First-principles data

compound  space group  case  expt.  functional  remark  result
ordered In<sub>2.5</sub>Ga<sub>0.5</sub>F<sub>4</sub>  I-4  holes  -  HSE06 + SOC  -  thermopower at 300 K for a doping level of 1e+18 cm⁻³ 757 μV K⁻¹; thermopower at 300 K for a doping level of 1e+19 cm⁻³ 558 μV K⁻¹; thermopower at 300 K for a doping level of 1e+20 cm⁻³ 361 μV K⁻¹; thermopower at 300 K for a doping level of 1e+21 cm⁻³ 168 μV K⁻¹
KNa2NbS4  P-421c  -  -  r²SCAN+rVV10  -  crystallographic density D<sub>x</sub> 2.64 g/cm³; ΔE vs. competing phases -7 meV/atom; cohesive energy 4.14 eV/atom
Ti2Ni3Pt3  Pmmm  -  -  DFT (r2SCAN)  -  electronic density of states N(E<sub>F</sub>) with SO coupling 0.18 per eV per atom; cohesive energy including spin-orbit coupling 5.54 eV/atom
Zr(C2O4)(OH)2  C2/c  -  -  DFT (r2SCAN)  -  zirconium electric field gradient (V<sub>zz</sub>) 11.0 ×10²¹ V/m²; zirconium electric field gradient (EFG) asymmetry parameter 0.78; Zr NQCC (absolute value) 46.6 MHz; highest ν<sub>NQR</sub>(Zr) 12.8 MHz; hydrogen electric field gradient (V<sub>zz</sub>) 3.73 ×10²¹ V/m²; hydrogen electric field gradient (EFG) asymmetry parameter 0.05
Sc2Se3  C2/m  self-trapped hole  -  DFT (r2SCAN)  no self-trapped carrier was found  self-trapping energy 0.00 eV
TlPuV<sub>2</sub>O<sub>8</sub>  C2/m  -  -  hybrid DFT (HSE06)  -  computed band gap 2.57 eV
Sc<sub>4</sub>FeGa<sub>12</sub>  Im-3m  -  -  DFT (r2SCAN)  -  crystallographic density D<sub>x</sub> 6.28 g/cm³; ΔE vs. competing phases 15 meV/atom; cohesive energy 3.70 eV/atom; DOS at E<sub>F</sub> 0.31 per eV per atom
CuHg<sub>2</sub>AlSe<sub>4</sub>  I-4  -  -  r²SCAN+rVV10  -  distance to the convex hull 7 meV/atom; cohesive energy 3.01 eV/atom; crystallographic density D<sub>x</sub> 6.75 g/cm³; formation energy per atom including spin-orbit coupling -0.493 eV/atom
BaSr<sub>7</sub>Cu<sub>4</sub>Co<sub>4</sub>O<sub>24</sub>  Cm  -  -  hybrid DFT (HSE06)  -  size of the largest magnetic moment inside any cobalt atomic sphere 3.07 Bohr magnetons; size of the largest magnetic moment inside any copper atomic sphere 0.88 Bohr magnetons; size of the largest magnetic moment inside any oxygen atomic sphere 0.34 Bohr magnetons
Zr<sub>3</sub>Pd<sub>7</sub>Si<sub>4</sub>  C2/m  -  -  DFT (r2SCAN)  -  zirconium 4d occupation number per atom 3.0; barycentre of the filled part of the Zr 4d band referenced to the Fermi energy -2.52 eV; palladium 4d occupation number per atom 9.2; barycentre of the filled part of the Pd 4d band referenced to the Fermi energy -4.01 eV; silicon 3p occupation number per atom 3.0; barycentre of the filled part of the Si 3p band referenced to the Fermi energy -3.81 eV
Ba2ErCl7  P21/c  -  -  r²SCAN+rVV10 and r²SCAN  -  electron Fröhlich coupling constant 10.9; average LO phonon energy 25 meV
LiCmTe2  R-3m  -  -  r²SCAN+rVV10  -  distance to the convex hull 0.0 meV/atom; cohesive energy 4.13 eV/atom; crystallographic density D<sub>x</sub> 7.19 g/cm³; net magnetic moment 0.00 μB per formula unit; formation energy per atom including spin-orbit coupling -1.414 eV/atom
YVO<sub>4</sub>  P4/nbm  -  YVO4 (zircon, I41/amd): band gap = 3.8 eV (single crystal, optical absorption and reflectance)  hybrid DFT (HSE06)  -  computed band gap 3.73 eV
Li<sub>3</sub>Tl<sub>2</sub>Br<sub>5</sub>  C2/m  -0.5% biaxial strain in the (001) plane  -  MACE-MPA-0 (machine-learned potential)  -  E(ε) − E(0) 0.160 meV/atom; mean in-plane stress (negative in compression) -0.175 GPa
Pb<sub>3</sub>S<sub>2</sub>Te  P-3m1  P3m1 order with 17% unlike pairs  -  hybrid DFT (HSE06)  -  ΔE<sub>f</sub> -0.50 eV/atom
SiO<sub>2</sub>  P2<sub>1</sub>/c  n-type carriers  -  HSE06 + SOC  -  thermopower at 300 K for a doping level of 1e+18 cm⁻³ -413 μV K⁻¹; thermopower at 300 K for a doping level of 1e+19 cm⁻³ -221 μV K⁻¹; thermopower at 300 K for a doping level of 1e+20 cm⁻³ -72 μV K⁻¹
monoclinic CoGe  C2/m  -  -  optPBE-vdW  -  ΔE<sub>f</sub> -0.17 eV/atom
BiScS3  R3c  electrons  -  r²SCAN + SOC  The undoped crystal's own electrons and holes change the coefficient by 10 μV/K or more up to 10¹⁸ per cm³ at 900 K, and the second set's often at heavier doping and lower temperature too. Those values hang on the gap, and on giving electrons and holes the same relaxation time. r2SCAN usually makes a gap too narrow. HSE06 gives these bands a gap of 1.61 eV  (PF/τ)_max (300 K) 5.4 ×10¹⁰ W/(m K² s); (PF/τ)_max (600 K) 13 ×10¹⁰ W/(m K² s); (PF/τ)_max (900 K) 18 ×10¹⁰ W/(m K² s)
Ba<sub>6</sub>SnO<sub>8</sub>  Fm-3m  -  -  DFT (PBEsol)  -  isotropic Poisson ratio (VRH) 0.296; longitudinal sound speed in the polycrystalline material 4.717 km s⁻¹; transverse acoustic velocity v<sub>T</sub> in polycrystalline form 2.539 km s⁻¹; Θ<sub>D</sub> (elastic) 309.0 K
BaMg<sub>9</sub>Ag<sub>3</sub>  C2/m  -  -  DFT (r2SCAN)  -  barium 5p occupation number per atom 6.0; barycentre of the filled part of the Ba 5p band referenced to the Fermi energy -13.61 eV; silver 4d occupation number per atom 9.9; barycentre of the filled part of the Ag 4d band referenced to the Fermi energy -5.12 eV
Hf<sub>6</sub>RuZn  I4/mmm  -  -  DFT (r2SCAN)  -  unscreened Drude plasma energy 3.02 eV; smallest eigenvalue of the unscreened plasma frequency tensor 2.93 eV; lowest plasmon energy ħω_pl 17.13 eV; localised surface plasmon Q factor (−ε<sub>1</sub>/ε<sub>2</sub>) for 633 nm light 0.02; solar absorptivity of the opaque material 40 %; T<sub>vis</sub> of a 10 nm film 21 %
K<sub>3</sub>PO<sub>3</sub>S  R3c  -  -  hybrid DFT (HSE06)  -  computed minimum direct energy gap 5.09 eV; computed band gap in the presence of spin-orbit coupling 5.07 eV
monoclinic HfO<sub>2</sub>  P2<sub>1</sub>/c  +2% uniaxial strain along [001]  -  DFT (r2SCAN)  -  E(ε) − E(0) 3.024 meV/atom; tension-positive uniaxial stress 4.774 GPa
BaZnO<sub>2</sub>  P3<sub>1</sub>21  -  -  ensemble Monte Carlo (on r²SCAN's valleys corrected by HSE06)  -  peak electron drift velocity 1.71 10⁷ cm/s; E-field to attain 90% of max. electron velocity 360 kV/cm; electron mobility parallel to the electric field (Monte Carlo) 88 cm² V⁻¹ s⁻¹; electron ⟨E⟩ at 300 kV/cm 0.112 eV; electron v<sub>avg</sub> from x = 0 to 50 nm under an applied field of 300 kV/cm 1.32 10⁷ cm/s; electron drift velocity at 300 kV/cm 1.37 10⁷ cm/s